Simulation summary

SnSi4Ge4C (space group Cm), +2.25% biaxial strain in the (100) plane by LDA => volume 19.8 Å³ per atom
Rh2AgGe (space group P4/mmm) by r2SCAN => volume 14.6 Å³ per atom
ordered ZnSe0.5Te0.5 (space group R3m), (0001) biaxial strain, ε = +3% by SevenNet-0 (machine-learned potential) => volume 27.5 Å³ per atom
Ge2SeTe (space group R-3m) by PBEsol => volume 23.5 Å³ per atom
Ta2V4O9 (space group P-3c1) by r2SCANh => volume 11.0 Å³ per atom
CrMnIrAl (space group F-43m) by r2SCAN => volume 13.7 Å³ per atom
Pt6CdAg3 (space group Pm), (010) biaxial strain, ε = +1.5% by HSE06 => volume 16.3 Å³ per atom
YZr3 (space group P-6m2) by r2SCAN+SOC => volume 25.4 Å³ per atom
L11 PdAg by r2SCAN => volume 15.9 Å³ per atom
HfTaW2C4 (space group Cmmm) by SevenNet-l3i5 (machine-learned potential) => volume 11.2 Å³ per atom
K3NpV2S6 (space group C2/m) by r2SCAN => volume 22.7 Å³ per atom
ZrAgAl (space group I4mm) by r2SCAN+SOC => volume 18.2 Å³ per atom
KZrSe2F (space group P2_1/m) by r2SCAN+rVV10 => volume 24.8 Å³ per atom
ScNi (space group Pm-3m) by r2SCAN => volume 15.6 Å³ per atom; vs observed: volume 15.94 Å³/atom (diffraction)
LaSc3O6 (space group R3) by MACE-MPA-0 (machine-learned potential) => volume 13.0 Å³ per atom
C6H10N4O (space group P-1), pressure: 0.5 GPa by r2SCAN+D3(BJ) => volume 9.4 Å³ per atom; vs observed: C6H10N4O (P-1) at ambient pressure: volume 10.34 Å³/atom (123 K, diffraction)